We ran DFT-r2SCAN on Y3ScO6 in No. 206 (remark: without LO-TO splitting) and found that its highest Γ-point phonon frequency is 605 cm⁻¹.
When ordered Ta0.5Nb0.5C in No. 187 is calculated with PET-MAD-S 1.6 (machine-learned potential) (remark: without LO-TO splitting), the highest Γ-point phonon frequency is 694 cm⁻¹.
We ran DFT-PBEsol on cadmium metaphosphate in No. 162 (remark: without LO-TO splitting) and found that its highest Γ-point phonon frequency is 879 cm⁻¹.
We ran DFT-PBEsol on YAg2Al in No. 225 (remark: without LO-TO splitting) and found that its highest Γ-point phonon frequency is 202 cm⁻¹.
We ran DFT-HSE06 on tricesium hexafluoroaluminate in No. 225 (remark: without LO-TO splitting) and found that its highest Γ-point phonon frequency is 548 cm⁻¹.
When Mo3ZrN4 in No. 187 is calculated with SevenNet-0 (machine-learned potential) (remark: without LO-TO splitting), the highest Γ-point phonon frequency is 591 cm⁻¹.
We ran DFT-PBEsol on CO2 in P3221 (at 2.5 GPa) (remark: without LO-TO splitting) and found that its highest Γ-point phonon frequency is 1189 cm⁻¹. Measurements on CO2 (alpha-CO2 (cubic), Pa-3) find a highest zone-centre phonon of 2344 cm⁻¹ (film, 65 K, infrared transmission spectroscopy).
We ran PET-OMAD-S (machine-learned potential) on BeZn2Se3 in No. 119 (remark: without LO-TO splitting) and found that its highest Γ-point phonon frequency is 505 cm⁻¹. When BeZn2Se3 (alloy, F-43m) is measured, the highest zone-centre phonon is 466 cm⁻¹ (Raman backscattering).
When Nowotny–Juza lithium zinc arsenide is calculated with DFT-PBEsol (remark: without LO-TO splitting), the highest Γ-point phonon frequency is 333 cm⁻¹.
When lutetium orthoarsenate in No. 63 is calculated with DFT-r2SCAN (remark: without LO-TO splitting), the highest Γ-point phonon frequency is 928 cm⁻¹. In experiments on LuAsO4 (I41/amd), the highest zone-centre phonon is 905 cm⁻¹ (polarised Raman).
When Ga2YN3 in No. 156 is calculated with DFT-PBEsol (remark: without LO-TO splitting), the highest Γ-point phonon frequency is 699 cm⁻¹.
We ran DFT-r2SCAN on Li3Sc(BO3)2 in P21/c (remark: without LO-TO splitting) and found that its highest Γ-point phonon frequency is 1373 cm⁻¹.
We ran PET-OMAD-S (machine-learned potential) on wurtzite InSb in P63mc (started as Cmc21) (remark: without LO-TO splitting) and found that its highest Γ-point phonon frequency is 174 cm⁻¹. Experimentally, InSb (F-43m) has a highest zone-centre phonon of 184.8 cm⁻¹.
We ran PET-OMat-S (machine-learned potential) on BeZnS2 in P-4m2 (remark: without LO-TO splitting) and found that its highest Γ-point phonon frequency is 551 cm⁻¹.
When MoO3·H2O in P-1 is calculated with r2SCAN+rVV10 (remark: without LO-TO splitting), the highest Γ-point phonon frequency is 3644 cm⁻¹.
We ran PET-OMat-S (machine-learned potential) on TaRuRhAl in No. 99 (remark: without LO-TO splitting) and found that its highest Γ-point phonon frequency is 329 cm⁻¹.
We ran DFT-r2SCAN on ordered Cs2W1.5Mo1.5O10 in No. 5 (remark: without LO-TO splitting) and found that its highest Γ-point phonon frequency is 988 cm⁻¹.
We ran DFT-PBEsol on ScInAl2N4 in P4mm (remark: without LO-TO splitting) and found that its highest Γ-point phonon frequency is 761 cm⁻¹.
We ran SevenNet-l3i5 (machine-learned potential) on HfZr2NbN4 in No. 119 (remark: without LO-TO splitting) and found that its highest Γ-point phonon frequency is 513 cm⁻¹.
We ran PET-OMAD-S (machine-learned potential) on 3R-copper scandium oxide (remark: without LO-TO splitting) and found that its highest Γ-point phonon frequency is 687 cm⁻¹.
When 2H-elemental silicon (-2.25% equibiaxial strain in (0001), other strain components zero) is calculated with DFT-r2SCAN (remark: without LO-TO splitting), the highest Γ-point phonon frequency is 538 cm⁻¹. When unstrained Si (4-layer polytype, P63/mmc) is measured, the highest zone-centre phonon is 516 cm⁻¹ (powder, Raman at room temperature).
We ran DFT (LDA) on Bi2PCl2I in No. 31 (remark: without LO-TO splitting) and found that its highest Γ-point phonon frequency is 316 cm⁻¹.
We ran DFT-PBEsol on lanthanum yttriate in No. 156 (at 6 gigapascals) (remark: without LO-TO splitting) and found that its highest Γ-point phonon frequency is 510 cm⁻¹.
When rock salt scandium monoarsenide in No. 225 is calculated with DFT-PBE (remark: without LO-TO splitting), the highest Γ-point phonon frequency is 230 cm⁻¹.